compound & space group & experiment & theory & remark & result \\
\hline
Cs₂HfO₃ & Cmcm, No. 63 & - & B3LYP & - & calculated minimum direct band gap 5.56 eV; density 6.02 g/cm³ \\
Na₂Ho₃F₁₁ & P1, No. 1 & - & HSE06 & 4f levels left out & calculated minimum direct band gap 9.15 eV \\
CaF₂ (calcium difluoride) & Fm3̄m, No. 225 & smallest direct gap 12.1 eV (far-UV reflectance) & r²SCAN & - & calculated minimum direct band gap 8.29 eV \\
Na₂CN₂ (sodium carbodiimide) & C2/m, No. 12 & - & HSE06 & - & calculated minimum direct band gap 4.86 eV \\
TlCuHgSe₂ & Pnma, No. 62 & - & HSE06 & - & calculated minimum direct band gap 0.93 eV \\
Rb₂Ge₂Se₅ & C2/c, No. 15 & - & r²SCAN & - & calculated minimum direct band gap 2.06 eV \\
CaBiO₂I & P2₁/m, No. 11 & - & HSE06 & - & calculated minimum direct band gap 4.28 eV \\
ZnAl₂GeN₄ & Pmn2₁, No. 31 & - & r2SCAN+rVV10 & - & calculated minimum direct band gap 3.54 eV \\